Computed values

| Formula | Space group | Case | Functional | Remark | Result | experimental value |
|---|---|---|---|---|---|---|
| orthorhombic ordered Hf₀.₅Ti₀.₅AsTe | Imm2 | - | r2SCAN meta-GGA | - | mean atoms-in-molecules (AIM) basin volume for Hf 13.9 Å^3; mean atoms-in-molecules (AIM) basin volume for Ti 10.7 Å^3; mean atoms-in-molecules (AIM) basin volume for As 23.2 Å^3; mean atoms-in-molecules (AIM) basin volume for Te 28.7 Å^3 | - |
| Ca5As4 | Cmce | at 300 K | r²SCAN+rVV10 | - | phonon frequency at which cumulative κ_lat reaches 50% of the total 48 cm-1; phonon frequency at which cumulative κ_lat reaches 90% of the total 139 cm-1 | - |
| cubic perovskite RbZnF₃ | - | - | r2SCAN meta-GGA | - | cell volume per atom 13.9 Å³ per atom | RbZnF3 (P63/mmc): volume 14.50 Å³/atom (diffraction) |
| I4/mmm Li2CN2(101) on Pnna BiTaO4(010) | - | - | r²SCAN+rVV10 with HSE06 band edges | - | band offset VBM(film) − VBM(substrate) 1.29 eV; band offset CBM(film) − CBM(substrate) 2.00 eV | - |
| tetragonal FeSbO₄ | I4̄m2 | - | r²SCAN+U | - | elastic modulus c11 357 GPa; elastic modulus c12 71.8 GPa; elastic modulus c13 113 GPa; elastic modulus c33 210 GPa; elastic modulus c44 50.9 GPa; elastic modulus c66 51.6 GPa | - |
| orthorhombic V₂O₅ | Pnma | F-on-O substitution, Wyck. 4c, x/a = 0.29, y/b = 0.25, z/c = 0.88 | HSE06 hybrid DFT | - | E(+/0) - E_VBM 2.51 eV; donor ionization energy (+/0) 1.05 eV | - |
| Li2ScAlS4 | Imma | - | r2SCAN meta-GGA | - | ΔE_hull 65 meV per atom; E_coh 4.51 eV per atom; ρ 2.64 g/cm^3 | - |
| monoclinic LaInS₃ | P2₁/m | at 600 kelvin | r²SCAN+rVV10 | - | a-axis phonon thermal conductivity κph 1.2 W m-1 K-1; κph ∥ b 1.7 W m-1 K-1; lattice thermal conductivity along the c axis 1.1 W m-1 K-1 | - |
| tetragonal CrNi₆In | P4/mmm | - | r2SCAN meta-GGA | - | Cr 3d projected DOS at the Fermi level (states/eV per Cr atom) 1.29; Ni 3d projected DOS at the Fermi level (states/eV per Ni atom) 1.01; In 5s projected DOS at the Fermi level (states/eV per In atom) 0.031; In 5p projected DOS at the Fermi level (states/eV per In atom) 0.17 | - |
| monoclinic K₃Pa₂PuTe₆ | C2/m | - | r²SCAN+rVV10 | - | unscreened plasma frequency 1.14 eV; RMS Fermi velocity 1.91 ×10⁵ m/s; minimum plasma frequency 0.45 eV; ħω_p (max) 1.43 eV | - |
| trigonal CsRb₂I₃ | P3̄m1 | - | HSE06 hybrid DFT | - | calculated Eg^dir 4.93 eV; calculated energy gap including spin-orbit interaction 4.59 eV; calculated direct band gap with SOC 4.59 eV | - |
| monoclinic YCo₂Sn₂ | P2₁/m | - | r2SCAN meta-GGA | - | bulk resistivity times mean free path along the axis where the product is largest 43.0 ×10⁻¹⁶ Ω m² | - |
| rhombohedral Rb₂Pb(SeO₄)₂ | R3̄m | n-type conduction | HSE06 + SOC | - | S at carrier concentration 1e+18 cm⁻³ and T = 600 K -603 μV K⁻¹; S at carrier concentration 1e+19 cm⁻³ and T = 600 K -406 μV K⁻¹; S at carrier concentration 1e+20 cm⁻³ and T = 600 K -219 μV K⁻¹; S at carrier concentration 1e+21 cm⁻³ and T = 600 K -85 μV K⁻¹ | - |
| tetragonal RhPdZnAl | P4mm | - | r2SCAN meta-GGA | - | K0 185 GPa | - |
| monoclinic Cs₃Al₂Sb₃ | P2₁/m | - | r²SCAN+rVV10 | - | calculated direct band gap with SOC 1.00 eV | - |
| monoclinic Rb₂YAcSe₄ | P2/m | - | r²SCAN+rVV10 | - | ΔE_hull 23 meV per atom; E_coh 4.63 eV per atom; ρ 5.04 g/cm^3; heat of formation with spin-orbit effects included -2.043 eV per atom | - |
| crystalline V3HfN4 on amorphous HfO2 with 4.5 O/nm² between them | - | - | r2SCAN meta-GGA | a learned potential made the glass; this method failed its lab check | metal gate effective work function 5.076 eV | - |
| tetragonal Mn₄Al₄Si₃ | I4/mmm | - | r2SCAN meta-GGA | - | formation energy -0.25 eV per atom | - |
| monoclinic C₅H₈O₅Zn | P2₁/c | - | r²SCAN+rVV10 | - | pressure derivative of the band gap -31.2 meV/GPa; calculated ∂Eg/∂(ln V) 0.72 eV; bulk modulus B 23.2 GPa | - |
| monoclinic MnCoO₄ | C2/m | 2D sheet, N = 2 layers | r²SCAN+D3(BJ) | - | cleavage energy Ecl 0.32 J/m² | - |
| TlSnBr3 | R3c | Hg substituting for Tl, 1 in 6 | RS-DDH | - | calculated widest gap in the density of states around EF 1.114 eV; calculated energy separation between the highest filled and lowest empty states 0.000 eV | - |
| hexagonal Ni₂HfSb | P6₃/mmc | - | r2SCAN meta-GGA | - | formation energy -0.54 eV per atom | - |
| α-GeTe | R3m | at 2 GPa | r2SCAN meta-GGA | - | lowest q = 0 optical phonon frequency ν_opt (minus sign if imaginary) 94.15 cm-1; c-axis phonon thermal conductivity κph at T = 300 K 3.279 W m-1 K-1 | GeTe (R3m): thermal conductivity 3 W/(m K) (1e+21 carriers per cm³, 300 K, lattice part, pristine, p-type) |
| hexagonal CaInSn | P6₃/mmc | pressurized to 2 GPa | HSE06 hybrid DFT | - | electronic DOS in a window of about ±0.2 eV centered on the Fermi energy 0.251 states/eV per atom | - |